## Ca(OH)2 (Cd(OH)2 type, P-3m1, Z = 1, 133 K, neutron diffraction)
Experimental results
unit cell volume: 54.35 Å³, or 10.87 Å³ per atom

## YBa2Cu3O6 (tetragonal, P4/mmm, 12 atoms per cell)
Experimental results
unit cell volume: 175.8 Å³, or 14.65 Å³ per atom

## CuNi2S4 (fletcherite, Fd-3m, Z = 8)
Experimental results
unit cell volume: 862.8 Å³, or 15.41 Å³ per atom

## Hg2Ni2F6S (pyrochlore, Fd-3m, Z = 8)
Experimental results
unit cell volume: 1228 Å³, or 13.95 Å³ per atom

## GdB3O6 (C2/c, Z = 4, diffraction)
Experimental results
unit cell volume: 392.3 Å³, or 9.81 Å³ per atom

## CsCl (CsCl type, Pm-3m, Z = 1, 298 K, X-ray diffraction)
Experimental results
unit cell volume: 69.99 Å³, or 34.99 Å³ per atom

## As3Pb5ClO9 (P63, Z = 2, diffraction)
Experimental results
unit cell volume: 640.6 Å³, or 17.80 Å³ per atom

## Lu2RuIn (P4/mmm, Z = 1, polycrystal, powder X-ray diffraction)
Experimental results
unit cell volume: 86.78 Å³, or 21.69 Å³ per atom

## SbSe6IF6 (P2/c, 28 atoms per cell, diffraction)
Experimental results
unit cell volume: 655.4 Å³, or 23.41 Å³ per atom

## SrBPO5 (P3121, Z = 3, diffraction)
Experimental results
unit cell volume: 276.9 Å³, or 11.54 Å³ per atom

## C9H10AgN4 (P-1, 48 atoms per cell, 273 K, diffraction)
Experimental results
unit cell volume: 518.8 Å³, or 10.81 Å³ per atom

## Zr2Ir (C16, I4/mcm, 12 atoms per cell)
Experimental results
unit cell volume: 238.2 Å³, or 19.85 Å³ per atom

## Li3As (P63/mmc, 8 atoms per cell, diffraction)
Experimental results
unit cell volume: 130.2 Å³, or 16.27 Å³ per atom

## ErFe6Sn6 (Cmcm, Z = 8, diffraction)
Experimental results
unit cell volume: 1784 Å³, or 17.15 Å³ per atom

## ZrGa (I41/amd, 16 atoms per cell, diffraction)
Experimental results
unit cell volume: 307.1 Å³, or 19.20 Å³ per atom

## KCaP3O9 (P-6c2, Z = 2, 293 K, diffraction)
Experimental results
unit cell volume: 416.6 Å³, or 14.88 Å³ per atom